Simulation summary

CdZnSeTe (space group No. 156) (-4.5% biaxial strain in the (0001) plane) was studied in r²SCAN, where its average volume per atom equals 27.0 Å^3/atom.
V3BrF7 (space group No. 131) was studied in r2SCAN+U, where its average volume per atom equals 15.5 Å^3/atom.
Fe5O8 (space group No. 36) was studied in r²SCAN, where its average volume per atom equals 10.5 Å^3/atom.
SrCd2MnF8 (space group No. 82) was studied in r2SCAN+U, where its average volume per atom equals 13.7 Å^3/atom.
Within PET-OMat-S (machine-learned potential), CaMgGa3 (space group I-4m2) is found to have an average volume per atom of 21.3 Å^3/atom.
Ti6FeZn5 (space group Immm) was studied in r²SCAN, where its average volume per atom equals 15.1 Å^3/atom.
Pr3SnC (space group No. 221) was studied in r²SCAN, where its average volume per atom equals 27.4 Å^3/atom.
Within PBEsol, TiRhCoZn (space group No. 216) is found to have an average volume per atom of 12.7 Å^3/atom.
Within r2SCAN+U, CsCrPuO6 (space group No. 74) is found to have an average volume per atom of 15.4 Å^3/atom.
Experiment gives unstrained TiS2 (C2/m) a volume of 39.12 Å³/atom (diffraction). c-titanium disulphide (+2% biaxial strain in the (110) plane) was studied in r2SCAN-L, where its average volume per atom equals 20.1 Å^3/atom.
MnPd3Al2 (space group No. 123) was studied in r²SCAN, where its average volume per atom equals 14.5 Å^3/atom.
K2CeI4Cl2 (space group No. 12) was studied in r2SCAN+rVV10, where its average volume per atom equals 38.4 Å^3/atom.
Experiment gives SrAl2O4 (P21) a volume of 13.71 Å³/atom (diffraction). SrAl2O4 (space group Fd-3m) was studied in r²SCAN, where its average volume per atom equals 11.6 Å^3/atom.
Within r²SCAN, CaSc4O6 (space group No. 63) is found to have an average volume per atom of 11.6 Å^3/atom.
V2WRh (space group No. 123) was studied in PBEsol, where its average volume per atom equals 13.8 Å^3/atom.
Within PBE, α-calcium tetraborate is found to have an average volume per atom of 10.3 Å^3/atom.